First-principles data

DFT-r2SCAN predicts that Li4Pd2TlGe [P-4m2] has a resistivity times mean free path along worst axis of 13.4 ×10⁻¹⁶ Ω m².

HISS+SOC gives orthorhombic AuCuSb2 [Amm2, No. 38] a density of states within about 0.2 eV of the Fermi level of 0.255 states/eV per atom and a mean Fermi velocity of 8.614 10⁵ m/s.

DFT-r2SCAN predicts that the (110) surface of Nb4Ni4Si7 [I4/mmm] (no spin) has a surface energy of 2.01 J/m2.

DFT-r2SCAN gives Na2Y2SnS6 [C2/m] a field gradient Vzz (Na) of -0.48 ×10²¹ V/m², a field gradient's asymmetry (Na) of 0.17, a quadrupole coupling size (Na) of 1.22 MHz, a highest NQR line (Na) of 0.612 MHz, a field gradient Vzz (Y) of 2.41 ×10²¹ V/m² and a field gradient's asymmetry (Y) of 0.04.

r2SCAN+rVV10 predicts that I4/mmm In(101) on I-42d AgInS2(101) has a shortest distance across of 2.64 Å and an interface dipole of -1.16 eV.

HSE06+D3 gives monoclinic Cd2Ge4MgN8Zn [Pc, No. 7] a volume of 12.0 Å³/atom.

DFT-r2SCAN gives orthorhombic Al2Cu3Th [Cmmm, No. 65] a reflectance (450 nm) of 59 %, a reflectance (550 nm) of 60 %, a reflectance (633 nm) of 59 % and a reflectance (650 nm) of 59 %.

r2SCAN with HSE06 band edges gives sulfur substituting for fluorine (S_{F}) in monoclinic F5LiTi [C2/c, No. 15] (4e (0, 0.93, 0.25)) (remark: further charges may be stable) a transition level above valence band (0/-1) of 4.29 eV and a transition level below conduction band (0/-1) of 2.08 eV.

DFT-PBEsol gives monoclinic NbSe4W [P2/m, No. 10] (remark: doubtful: it includes the strain energy of another functional's geometry) a formation energy of -0.54 eV/atom.

r2SCAN+SOC gives hexagonal Ag2GaTi [P6_3/mmc, No. 194] a formation energy of 0.07 eV/atom.

r2SCAN+U gives monoclinic FeLiO7P2 [P2_1, No. 4] an energy above hull of 0.0 meV/atom and a density of 3.04 g/cm³.

r2SCAN + SOC predicts that NaLi5Sn4 [R3m] (remark: The undoped crystal's own electrons and holes change the coefficient by 10 μV/K or more up to 10²¹ per cm³ at 300 K, up to 10²¹ at 600 K and up to 10²¹ at 900 K, and the second set's often at heavier doping and lower temperature too. Those values, of which some even have their sign reversed, hang on the overlap, and on giving electrons and holes the same relaxation time. r2SCAN can close a real gap. HSE06 gives these bands no gap) has a undoped carriers of each sign (300 K) of 1.2e+21 per cm³, a undoped carriers of each sign (600 K) of 1.3e+21 per cm³ and a undoped carriers of each sign (900 K) of 1.3e+21 per cm³.

DFT-PBEsol gives tetragonal PdTa2 [P4/nmm, No. 129] ([001], [100] shear strain component = +2.25%) a density of states within about 0.2 eV of the Fermi level of 0.808 states/eV per atom, an energy relative to the unstrained cell of 2.635 meV/atom and a shear stress of 2.185 GPa.

DFT-r2SCAN predicts that cubic GaLi3N2 [Ia-3, No. 206] has a volume of 9.1 Å³/atom. Experimentally, it has a volume of 9.20 Å³/atom (diffraction).

r2SCAN+rVV10 predicts that rhombohedral STeY2 [R3m, No. 160] has a permittivity at 633 nm (ε1) of -1.1 and a permittivity at 633 nm (ε2) of 14.

DFT-r2SCAN gives Mg2RhGa3 [P63/mmc] a nearest neighbours (Ga–Ga) of 2.59 Å, a nearest neighbours (Rh–Ga) of 2.59 Å and a nearest neighbours (Mg–Ga) of 2.97 Å.

DFT-r2SCAN gives Ca2ZnSn [Fm-3m] a bulk modulus of 38 GPa.

DFT-HSE06 gives the indium–vacancy complex (In_{Sn}–V_{O}) in α-OSn a binding energy (positive if they attract) (Fermi level at the valence band's top) of 0.59 eV, a binding energy (positive if they attract) (Fermi level at mid-gap) of 0.53 eV, a binding energy (positive if they attract) (Fermi level at the conduction band's bottom) of 0.09 eV and a binding energy (positive if they attract) (between neutral defects) of 0.57 eV.

r2SCAN+rVV10 predicts that orthorhombic AuBa2Sb3 [Fmmm, No. 69] has a states at the Fermi level per eV per atom of its element (Ba 5d) of 0.17, a states at the Fermi level per eV per atom of its element (Au 5d) of 0.047, a states at the Fermi level per eV per atom of its element (Sb 5s) of 0.055 and a states at the Fermi level per eV per atom of its element (Sb 5p) of 0.38.

r2SCAN, against HSE06's band edges predicts that cobalt substituting for gallium (Co_{Ga}) in orthorhombic Ca2Ga2O5 [Ima2, No. 46] has a defect's donor level, below the conduction-band bottom of 2.80 eV, a defect's acceptor level, above the valence-band top of 2.39 eV and a defect's deepest level, from the nearer band edge of 1.63 eV.

an optimally tuned hybrid (PBE-based, with a spin-orbit correction) predicts that chalcopyrite BCuS2 has a computed excess of the least direct gap over the band gap, by the optimally tuned hybrid of 0.00 eV.

DFT-r2SCAN predicts that tetragonal Ge2Ir2Nd [P4/nmm, No. 129] has a reflectance (450 nm) of 42 %, a reflectance (550 nm) of 50 %, a reflectance (633 nm) of 52 % and a reflectance (650 nm) of 52 %.

r2SCAN+rVV10 gives amorphous Ge43Te57 (remark: a learned potential made the glass) a harmonic heat capacity (500 K) of 0.237 J/(g K) and a harmonic heat capacity (600 K) of 0.238 J/(g K).

DFT-r2SCAN gives dilute boron substituting for silicon (B_{Si}) in rhombohedral SiTi5 [R32, No. 155] (remark: with a chemical potential of -2.14 eV for the replaced atom) a heat of solution from its element of 0.00 eV.